Calculated properties

At the r2SCAN shifted to the HSE06 gap level, Ca3CrN4 (No. 62) shows a long-wavelength refractive index of 2.54, a high-frequency dielectric constant of 6.45, a refractive index at 589 nm of 2.75, a long-wavelength refractive-index anisotropy of 0.094, a birefringence at a wavelength of 589 nm of 0.135 and a lowest photon energy with direct absorption coefficient α_dir ≥ 1 μm⁻¹ of 2.90 eV. At the LDA level, AgZr3 (No. 187) shows a density of states within about 0.2 eV of the Fermi energy of 1.022 states/eV per atom and an avg. Fermi velocity v_F of 3.368 10⁵ m/s. At the r2SCAN+rVV10 level, Ba2Zr3S8 (No. 12) (at 300 K) shows a force from third-order IFCs as % of that from second-order IFCs at classical thermal displacements of 19, a percent of heat-carrying phonon scattering due to four-phonon processes of 6 and a percent of lattice heat conduction due to interband phonon tunneling of 8. According to r2SCAN+U, HfMoO4 (No. 12) has an energy above hull (E_hull) of 56 meV per atom, a calculated density of 7.72 g/cm^3 and a formation energy per atom including spin-orbit coupling of -2.918 eV per atom. At the r2SCAN level, VMoB2 (No. 38) shows an ω_p of 5.54 eV, a √⟨v_F²⟩ of 5.02 ×10⁵ m/s, a ρ·λ of 8.69 ×10⁻¹⁶ Ω m², a minimum unscreened plasma frequency of 4.83 eV, a maximum Drude plasma frequency of 5.98 eV and a ρλ product along the best axis of 7.68 ×10⁻¹⁶ Ω m². According to r2SCAN, Ca2CoPdN (No. 123) has a CIELAB lightness L* of 73, an a* coordinate in CIELAB color space of 5, a b* value of -4 and a metric chroma C*_ab of 6. At the HSE06 level, CsKSe (No. 129) shows a calculated direct band gap of 2.896 eV, a direction-averaged hole mass m_h (harmonic mean) of 1.715 mₑ and a median optical excitation energy of 6.327 eV. At the PET-OMat-S (machine-learned potential) level, Co3NiSi2 (P-4m2) shows an average volume per atom of 12.3 Å3/atom. At the HSEsol level, Ag2InAlSe4 (No. 82) shows a calculated direct band gap of 1.53 eV, a calculated band gap including spin-orbit coupling of 1.47 eV, a calculated density of 5.47 g/cm^3 and a signed distance to the hull of all other phases (positive above) of 1 meV per atom. According to r2SCAN+rVV10, CuPd(110) on LaAlO3(10−10) (rhombohedral perovskite structure) (remark: this method failed a lab check: a work of adhesion's change between two substrates) has a W_sep of 1.20 J/m2, a work of adhesion (limited to the metal's work of cohesion) of 1.20 J/m2 and a contact angle (CA) of 113 °. According to r2SCAN, In5Te (No. 8) has a worst-axis ρ_0λ of 25.1 ×10⁻¹⁶ Ω m². At the r2SCAN+U level, RbZrVF7 (No. 63) shows an EFG V_zz (Rb) of -5.05 ×10²¹ V/m², a quadrupole asymmetry parameter for rubidium of 0.45, a magnitude of the Rb quadrupole coupling constant of 16.3 MHz, a highest NQR transition frequency for Rb of 8.42 MHz, an EFG V_zz (Zr) of -4.32 ×10²¹ V/m² and a quadrupole asymmetry parameter for zirconium of 0.71. At the r2SCAN level, the a-HfO2/crystalline TiVN2 interface, with 4.5 O/nm² at the interface (remark: a learned potential made the glass) shows a work function of the metal surface exposed by separating the interface of 6.070 eV. At the r2SCAN with HSE06 band edges level, a Hg-on-Ag antisite in Ag4HgGe2S7 (No. 9) (site 4a at 0.06 0.28 0.36, in the growth that favours it most) shows a defect formation energy at the valence band maximum (q = +1) of -0.80 eV and a defect formation energy at the valence band maximum (q = 0) of 0.81 eV. At the r2SCAN level, La3PrSn4O14 (No. 166) (remark: 4f moments left out) shows a net spin moment of 0.00 Bohr magnetons per atom. At the r2SCAN level, Sc2Rh3Al (No. 65) shows a mean Bader effective charge Q_B of Sc of 1.57 e, a mean Bader effective charge Q_B of Rh of -1.61 e and a mean Bader effective charge Q_B of Al of 1.68 e. According to HSE06, a (0001) surface slab of MgGa2 (about 10 Å thick, with Al for the outermost Ga) has a calculated band gap of 0.00 eV. When Bi2Te2S (R-3m) is measured, the band gap is 0.22 eV (polycrystal, from the Seebeck coefficient against temperature). At the HSE06 level, Bi2Te2S (No. 160) shows a calculated direct band gap of 1.32 eV, a calculated band gap including spin-orbit coupling of 0.10 eV and a calculated E_g^dir (with SOC) of 0.15 eV. At the r2SCAN shifted to the HSE06 gap level, Mg3MnN3 (No. 63) shows a calculated absorption threshold measured from the band-gap energy of 0.01 eV, a lowest photon energy with direct absorption coefficient α_dir ≥ 10 μm⁻¹ of 1.69 eV, a direct-transition absorption coefficient α(589 nm) of 20 per μm and an ideal PCE at 0.5 μm absorber thickness (direct transitions only) of 29.2 %. According to r2SCAN, LaTeF (No. 187) has a formation energy from the elements of -3.07 eV per atom. At the r2SCAN level, ScZnAl2 (No. 123) shows a bulk resistivity at room temperature of 7.5 μΩ-cm. At the r2SCAN level, Sc6Ru5Sb (No. 71) shows a per-atom electron population of the occupied Sc(3d) states of 1.8, a band center ε_3d − E_F of occupied Sc states of -2.09 eV, a per-atom electron population of the occupied Ru(4d) states of 7.5, a band center ε_4d − E_F of occupied Ru states of -1.96 eV, a per-atom electron population of the occupied Sb(5s) states of 1.5 and a band center ε_5s − E_F of occupied Sb states of -10.60 eV. According to r2SCAN, ZnAl2SeS3 (No. 1) has a maximum longitudinal piezoelectric modulus e of 0.20 C/m2, a piezoelectric coefficient d_33 maximized over crystal orientation of 2.1 pC/N, a maximum shear piezoelectric coefficient d of 3.5 pC/N, an absolute hydrostatic piezoelectric constant d_h of 0.3 pC/N, a highest longitudinal piezoelectric coefficient g of 32.0 mV m/N and a maximum thickness-mode electromechanical coupling coefficient k_t² of 0.5 %. At the r2SCAN+rVV10 with HSE06 band edges level, interstitial Ni in monoclinic arsenic triselenide (in the growth that favours it most) (remark: further charges may be stable) shows a formation energy (E_F = E_g/2) of 0.99 eV.